Within DFT (r2SCAN), Mg4Ag3In2 (space group No. 12) is found to have an imaginary part of the interband dielectric function at 3 eV of 7.4 and an imaginary part of the interband dielectric function at 5 eV of 1.9.

Within r²SCAN+rVV10, a film of Bi(0001) on C54-type TiSi2(010) is found to have an interface separation energy of 0.87 J/m², a work of adhesion (limited to the metal's work of cohesion) of 0.62 J/m², an equilibrium wetting angle θ_eq of 0 ° and an equilibrium interfacial distance d_0 of 2.06 angstrom.

Co4Ni3 (space group No. 71) was studied in EAM (force field), where its lowest zone-center optical phonon frequency (negative if imaginary) equals 104.4 cm^-1.

hafnon (HfSiO4) (-3% uniaxial strain along [110]) was studied in DFT-PBEsol, where its lowest zone-center optical phonon frequency (negative if imaginary) equals 126.8 cm^-1, its directionally averaged lattice thermal conductivity κ_L at 300 K equals 19.48 W/(m·K), its basal-plane (⊥ c) lattice thermal conductivity at T = 300 K equals 19.23 W/(m·K), its κ_ph ∥ c at 300 K equals 19.96 W/(m·K) and its orientation-averaged phonon thermal conductivity at 300 K for isotopically pure material equals 19.59 W/(m·K). As measured, unstrained HfSiO4 (I41/amd) has a thermal conductivity of 13.3 W/(m K) (polycrystal, 97.6% dense, 303 K, laser flash and hot disk).

Within DFT (r2SCAN), Zr2TiAgO (space group No. 123) is found to have a free-carrier plasma energy without interband screening of 3.33 eV, a minimum unscreened plasma energy over polarizations of 2.54 eV, a lowest-energy plasmon of 13.94 eV, a −Re(ε)/Im(ε) at a wavelength of 633 nm of 0.05, a solar absorptance at zero transmittance of 42 % and a light transmittance τ_v of a 10 nm layer of 25 %.

Within DFT (r2SCAN), Zr3WN6 (space group Cmc21) (at 600 K) is found to have a 50% thermal conductivity accumulation frequency at 100 nm grain size of 73 cm^-1 and a 90% thermal conductivity accumulation frequency at 100 nm grain size of 346 cm^-1.

Fr2FeSe2 (space group No. 72) was studied in r²SCAN+rVV10 shifted to the HSE06 gap, where its refractive index in the long-wavelength limit equals 2.16, its optical dielectric constant equals 4.65, its index of refraction n for 589 nm light equals 2.38, its long-wavelength birefringence equals 0.348, its Δn at 589 nm equals 0.723 and its photon energy hν at the 1 per micron onset of direct absorption equals 2.60 eV.

Within DFT (r2SCAN), Ho2Mo2C3 (space group No. 12) is found to have a C46 of -16.1 GPa.

C6H6CuIN2O (space group No. 14) was studied in hybrid DFT (HSE06), where its calculated bandgap energy equals 1.65 eV.

The (110) surface of LaSO (space group Cmce) (10.7 Å film) was studied in DFT (LDA) (remark: doubtful: it includes the strain energy of another functional's geometry), where its surface energy per unit area equals 1.10 J/m².

Within DFT (r2SCAN), a substitutional Te impurity at the Ga site (TeGa) in hexagonal GaN (1 in 18) is found to have a cell spin magnetic moment of 1 Bohr magnetons and a largest single-site spin moment (m_max) of 0.176 Bohr magnetons.

TaSiN3 (space group C2/m) was studied in DD-RSH-CAM with spin-orbit coupling, where its calculated bandgap energy equals 1.58 eV.

NaPu2F7 (space group No. 166) was studied in r²SCAN+U, where its energy above the hull (EAH) equals 64 meV per atom and its density equals 6.75 g/cc.

Within r²SCAN+SOC, MoNb3C2N2 (space group No. 123) is found to have a formation energy per atom of -0.70 eV per atom.

F on Se's site in Mg4TeSe2S (space group P-4m2) (in the growth that favours it most) was studied in r²SCAN+rVV10 with HSE06 band edges (remark: further charges may be stable), where its defect formation energy with E_F halfway between the VBM and CBM equals 1.42 eV.

Within DFT (r2SCAN), Na4OBr2 (space group No. 139) is found to have a net spin moment of 0.00 μB/atom.

C3H12N12O2 (space group No. 2) was studied in r²SCAN+rVV10, where its avg. Bader vol. (C) equals 6.2 Å3, its avg. Bader vol. (H) equals 3.8 Å3, its avg. Bader vol. (O) equals 14.8 Å3 and its avg. Bader vol. (N) equals 12.8 Å3.

SrHg2Ge2 (space group No. 139) was studied in hybrid DFT (HSE06), where its lowest zone-center optical phonon frequency (negative if imaginary) equals -49.97 cm^-1.

Within hybrid DFT (HSE06), electrons in DyCuPb (space group P63mc) is found to have a thermoelectric power at 300 K and a carrier density of 1e+18 cm⁻³ of -11 μV/K, a thermoelectric power at 300 K and a carrier density of 1e+19 cm⁻³ of -11 μV/K, a thermoelectric power at 300 K and a carrier density of 1e+20 cm⁻³ of -11 μV/K and a thermoelectric power at 300 K and a carrier density of 1e+21 cm⁻³ of -11 μV/K.

Within DFT (r2SCAN), Ca2Zn2Si3 (space group No. 63) is found to have an optical dielectric constant (real part, 633 nm) of 8.3 and an optical dielectric constant (imaginary part, 633 nm) of 17.

Within DFT (r2SCAN), Hf4AuAlN2 (space group No. 187) is found to have a N(E_F) including spin-orbit coupling of 0.32 per eV per atom.

Within DFT (r2SCAN), Ca3MgO4 (space group P4/mmm) (remark: has imaginary modes) is found to have an optical dielectric constant of 3.47, a refractive index n of 1.86, a birefringence Δn of 0.009, a reflectivity below the band gap of 0.091, a high-frequency polarizability α_∞ of 11.1 Å³ per formula unit and a highest polar LO phonon frequency of 677 cm^-1.

Within hybrid DFT (HSE06), a substitutional Cl impurity at the N site (ClN) (site 3 of 3) in Y2C3N6 (space group No. 12) (2.78% Cl) is found to have a calculated largest energy gap near the Fermi level of 3.487 eV and a calculated E_LUMO − E_HOMO of 3.487 eV.

Within EAM (force field), TiNi2Pt2 (space group No. 13) (2 + 2 superlattice) is found to have a bulk modulus of 189 GPa.